First-principles data

r2SCAN meta-GGA predicts that AlNb$_{2}$TiB$_{8}$ in P6/mmm, #191 has a states at the Fermi level of 0.21 per eV per atom.
r2SCAN meta-GGA predicts that aluminum (Al) in Fm-3m, #225 has a density of 2.813 g/cm³, a mean distance to the nearest neighbour of 2.824 Å, a lattice constant a of 3.994 Å and a shortest distance from Al to another atom of 2.824 Å. Experimentally, it has a density of 2.7 g/cm³ (cast) and a = 4.04 Å.
r2SCAN meta-GGA predicts that Nb$_{2}$CN in Imm2, #44 has a density of 7.867 g/cm³, a mean distance to the nearest neighbour of 2.228 Å, a mean distance from N to its 6 nearest neighbours of 2.249 Å and a mean distance from C to its 6 nearest neighbours of 2.247 Å.
HSE06 with spin–orbit coupling predicts that conduction electrons in SnCaSr$_{2}$Se$_{4}$ in P2/m, #10 has a highest power factor over relaxation time (300 K) of 14 ×10¹⁰ W/(m K² s), a highest power factor over relaxation time (600 K) of 38 ×10¹⁰ W/(m K² s) and a highest power factor over relaxation time (900 K) of 65 ×10¹⁰ W/(m K² s).
r2SCAN meta-GGA predicts that Ba$_{3}$Sb$_{2}$O$_{6}$ in C2/m, #12 has an energy above hull of 94 meV/atom, a cohesive energy of 4.87 eV/atom, a density of 6.05 g/cm³ and a formation energy with spin-orbit coupling of -2.300 eV/atom.
r2SCAN meta-GGA predicts that CoTi2Te4 in C2/m has a volume of 24 Å³/atom.
PBE0 gives the (v$_{Sc}$–Si$_{Sc}$) defect complex in C-type scandia (remark: the host may rearrange around Si_Sc–v_Sc(+3); the host may rearrange around v_Sc(+2); a lower state of v_Sc(+2) may be missing) a binding energy (positive if they attract) (Si_Sc(+1) + v_Sc(+2) → Si_Sc–v_Sc(+3)) of 0.87 eV.
r2SCAN meta-GGA gives In3Ga2P2Sb3 in R3m (-0.5% uniaxial strain along [0001]) an energy relative to the unstrained cell of 0.219 meV/atom and a uniaxial stress, positive in tension of -0.487 GPa.
AM05 predicts that zinc-blende boron phosphide (+4.5% shear strain between [110] and [001]) (remark: without LO-TO splitting) has a highest zone-center phonon frequency of 849 cm-1. In experiments on unstrained BP (zinc blende, F-43m), the highest zone-centre phonon is 794 cm⁻¹ (300 K, Raman scattering).
r2SCAN meta-GGA predicts that SrScS2F in P4/mmm has a quadrupole coupling size (Sc) of 9.26 MHz, a highest NQR line (Sc) of 1.98 MHz, a field gradient Vzz (S) of -0.78 ×10²¹ V/m², a field gradient's asymmetry (S) of 0.39, a quadrupole coupling size (S) of 1.30 MHz and a highest NQR line (S) of 0.667 MHz.
r2SCAN+rVV10 gives RbAuNpSe3 in Cmcm a mean electron effective mass of 4.70 m_e.
r2SCAN meta-GGA gives LaSiAs3 in Pna21 a shear modulus of 37.2 GPa, a Young's modulus of 91.7 GPa, a Poisson ratio of 0.23, a density of 5.34 g/cm³, a hydrostatic bulk modulus of 56.7 GPa and a universal anisotropy index of 0.28.
r2SCAN meta-GGA predicts that Ru$_{2}$Y$_{2}$Ge in C2/c, #15 has a field gradient Vzz (Y) of 8.91 ×10²¹ V/m², a field gradient's asymmetry (Y) of 0.80, a field gradient Vzz (Ru) of -6.40 ×10²¹ V/m², a field gradient's asymmetry (Ru) of 0.55, a quadrupole coupling size (Ru) of 71.2 MHz and a highest NQR line (Ru) of 20.3 MHz.
HSE06 hybrid DFT predicts that C$_{14}$H$_{16}$N$_{2}$O$_{6}$S$_{2}$ in P2$_{1}$/c, #14 has a calculated band gap of 3.1 eV.
r2SCAN+rVV10 predicts that C$_{7}$H$_{8}$N$_{2}$O$_{4}$ in P-1, #2 has a nearest neighbours (H–N) of 1.03 Å, a nearest neighbours (H–O) of 1.04 Å, a nearest neighbours (C–H) of 1.08 Å and a nearest neighbours (C–O) of 1.23 Å.
r2SCAN+rVV10 gives SnGa$_{2}$MgN$_{4}$ in I-42m, #121 a formation energy of -0.6 eV/atom.
HSE06 hybrid DFT predicts that InNaF$_{3}$ in C2/m, #12 has a calculated least direct gap of 4.59 eV and a calculated band gap with spin-orbit coupling of 3.42 eV.
HSE06 hybrid DFT gives Rb2TaNbO6 in Imm2 (+2.25% shear strain between [010] and [100]) (remark: doubtful) a hole mass (harmonic mean over directions) of 1.601 m_e.
r2SCAN meta-GGA gives Ru$_{3}$Zr$_{2}$Sb$_{2}$ in R3m, #160 a bulk modulus of 180 GPa.
an estimate of Ce³⁺'s light (r2SCAN+U ΔSCF and a learned potential's force constants) gives Li$_{3}$LaC$_{3}$N$_{6}$ in R3c, #161 an estimated Stokes shift of Ce³⁺ of 0.26 eV and an estimated width of each of Ce³⁺'s two emission bands at 300 K of 216 meV.
r2SCAN meta-GGA gives CuGeON in Pmc2$_{1}$, #26 an energy above hull of 102 meV/atom, a cohesive energy of 4.48 eV/atom and a density of 5.23 g/cm³.
r2SCAN meta-GGA predicts that PdAg$_{2}$F$_{5}$ in Immm, #71 has a distance to the next valence band of its spin of 0.76 eV.
r2SCAN meta-GGA gives AuZn13 in C2/m a volume of 15 Å³/atom.
r2SCAN+U and HSE06 predicts that TiCrSbO$_{6}$ in P4$_{2}$nm, #102 has an elastic constant (C11) of 286 GPa, an elastic constant (C12) of 191 GPa, an elastic constant (C13) of 155 GPa, an elastic constant (C33) of 467 GPa, an elastic constant (C44) of 120 GPa and an elastic constant (C66) of 228 GPa.